Simulation summary

Q: What does vdW-DF-cx give for Ti2MoAlN2 (Imm2)?
A: The density of states within about 0.2 eV of the Fermi energy is 0.655 states/eV per atom.

Task: estimate the r2SCAN result for Ca8Rh2Ge (Cm).
Answer: DOS at the Fermi level 0.66 per eV per atom

Task: estimate the r2SCAN result for Na3BS3 (C2/c).
Answer: volume 20 Å³/atom
Measurements on it find a volume of 20.90 Å³/atom (diffraction).

Task: estimate the r²SCAN+U result for Rb4Mn3F10 (I4/mmm, #139).
Answer: electron density-of-states effective mass 0.51 m_0, CB effective density of states at 300 K 9.2e+18 cm⁻³, energy of the next same-spin conduction band above the lowest conduction band 0.57 eV, hole eff. mass 43 m_0, hole DOS mass m_dh 17 m_0 and VB effective density of states at 300 K 1.8e+21 cm⁻³